Simulation summary

* orthorhombic Au$_4$Br$_8$CdHg (space group Amm2): r2SCAN meta-GGA median of the energy distribution of optical transitions 6.263 eV
* monoclinic Pb$_4$SSe$_2$Te (space group Cm): DFT (PBEsol) minimum optical phonon frequency ω$_{min}$ at the Γ point (imaginary modes negative) 34.64 cm-1
* 1T-Te$_2$Ti (space group P$\bar{3}$m1): vdW-DF-cx mean atomic volume 25.7 Å3/atom; vs lab value: volume 26.76 Å³/atom (diffraction)
* orthorhombic La$_7$N$_2$Sn$_3$ (space group Cmmm): r2SCAN meta-GGA mean Bader charge on lanthanum atoms 1.29 e, mean Bader charge on tin atoms -1.80 e, mean Bader charge on nitrogen atoms -1.83 e
* CaY2Bi2 (space group P4/mbm): r2SCAN+rVV10 mean Ca Bader volume 16.6 Å³, mean Y Bader volume 20.5 Å³, mean Bi Bader volume 44.2 Å³
* orthorhombic AgPoTl (space group Pnma): r2SCAN+rVV10 n(Po 6p) per atom summed over filled states 4.4, normalized first moment of the occupied Po 6p projected density of states about the VBM -2.43 eV
* rhombohedral BrPPbSr (space group R3m): PET-OMat-S (machine-learned potential) minimum optical phonon frequency ω$_{min}$ at the Γ point (imaginary modes negative) 57.67 cm-1
* orthorhombic BiMnO$_3$(001) slab (space group Pnma), top layer 2 O, then O: r2SCAN meta-GGA surface energy γ 0.77 J m⁻²
* monoclinic CoO$_6$PbY$_2$ (space group P2$_1$/c): r2SCAN+U E$_{hull}$ 74 meV/atom, crystallographic density D$_x$ 7.06 g/cm³, ΔE$_f$ with SOC -2.502 eV atom⁻¹
* triclinic C$_2$H$_6$N$_{10}$O$_2$ (space group P$\bar{1}$), (001) in-plane biaxial strain of -1%: r2SCAN+D4 calculated minimum direct band gap 3.593 eV
* Te2BrCl (space group C2/m): r2SCAN+rVV10 shortest Te–Cl distance 2.42 Å, NN Te–Te separation 2.90 Å, shortest Te–Br distance 2.94 Å
* rhombohedral NaSnTe$_2$ (space group R$\bar{3}$m): r2SCAN+rVV10 compression modulus 34 GPa
* rhombohedral Ca$_3$NdSe$_3$TbTe$_2$ (space group R3m): r2SCAN+rVV10 crystallographic density D$_x$ 5.50 g/cm³, energy above the lowest-energy combination of other phases 15 meV/atom, DOS at the Fermi level 0.19 per eV per atom
* monoclinic C$_3$H$_8$ClNO$_4$ (space group P2$_1$/c): r2SCAN+rVV10 electron band mass 1.30 mₑ
* tetragonal GdO$_4$V (space group P4/nbm), T/K = 600: r2SCAN meta-GGA phonon frequency below which 50% of the heat is carried for a grain size of 100 nm 91 cm-1, phonon frequency below which 90% of the heat is carried for a grain size of 100 nm 433 cm-1
* cubic F$_8$Pu$_3$ (space group Pm$\bar{3}$m): r2SCAN meta-GGA net magnetization 1.45 μB/atom